formula	symmetry	case	method	remark	result	lab value
RhFe2Sc6	No. 71	-	r²SCAN	-	heat of formation -0.23 eV per atom	-
TiN(100) with a Pd(100) overlayer	-	-	r2SCAN+rVV10	-	W_sep 2.63 J/m^2; shortest nearest-neighbour distance across the interface 2.17 Å; contact potential difference V_CPD 2.42 eV	-
IrTi3	No. 225	-	HSE	doubtful: the cells may be in different spin or electronic states, so their differences needn't come from the stated change	V/N 15.2 Å^3/atom	IrTi3 (Pm-3n): volume = 15.64 Å³/atom (diffraction)
AlGaSb (Al content 56.25%)/InAsSb (Sb content 18.75%) interface on a (001) GaSb substrate	-	-	HSE06+SOC	-	conduction band offset of InAs0.8125Sb0.1875 with respect to Al0.5625Ga0.4375Sb -1.279 eV; valence band offset of Al0.5625Ga0.4375Sb with respect to InAs0.8125Sb0.1875 0.158 eV; calculated band gap E_g of Al0.5625Ga0.4375Sb 1.232 eV; calculated band gap E_g of InAs0.8125Sb0.1875 0.111 eV	-
Cu2MoTi3	No. 123	-	HSE	doubtful: it includes the strain energy of another functional's geometry	heat of formation -0.02 eV per atom	-
RbH3P2O6	P-1	-	r²SCAN	-	rubidium electric field gradient (V_zz) 1.30 ×10²¹ V/m²; η_Q(Rb) 0.75; absolute value of eQV_zz/h at the rubidium nucleus 4.19 MHz; highest pure quadrupole resonance frequency of rubidium 2.28 MHz	-
SiGe(110)/AlGaAs2(100) [zincblende (110)] interface, coincidence cell 3	-	-	HSE	this method missed its lab check	valence band offset of SiGe with respect to AlGaAs2 0.52 eV; conduction band offset of SiGe with respect to AlGaAs2 -0.22 eV	-
lithium zinc orthophosphate (LiZnPO4)	No. 9	-	HSEsol	-	heat of formation -2.33 eV per atom	-
CuPtO2	Pmna	-	r2SCAN+U	-	copper electric field gradient (V_zz) -9.94 ×10²¹ V/m²; η_Q(Cu) 0.19; absolute value of eQV_zz/h at the copper nucleus 52.9 MHz; highest pure quadrupole resonance frequency of copper 26.6 MHz; oxygen electric field gradient (V_zz) 4.15 ×10²¹ V/m²; η_Q(O) 0.60	-
AlRhHf	No. 62	-	r²SCAN	-	calculated fundamental gap including spin–orbit effects 0.00 eV	-
NiMgLa2O6	No. 148	N substituting for O	r2SCAN with HSE06 band edges	-	unpaired-spin count for q = +2 1; unpaired-spin count for q = 0 1; unpaired-spin count for q = -1 0.00	-
RuMo3	No. 223	-	r²SCAN	-	L* 86; a* value 0.00; b* value 2; CIE 1976 a,b chroma 2	-
olivine lithium magnesium orthophosphate	-	-	r²SCAN	-	non-SOC r2SCAN band gap 6.48 eV	-
KYSnBr6	P-31c	-	r2SCAN+rVV10 shifted to the HSE06 gap	-	refractive index at 589 nm (E ⊥ c) 2.02; refractive index n_c at 589 nm 1.94	-
SnMnSr	No. 129	-	HSE	-	largest local magnetic moment (spin contribution) 4.329 Bohr magnetons	-
FeVO4	Cmcm	neutral V vacancy, V-rich	r2SCAN+U	-	E_f 10.81 eV	-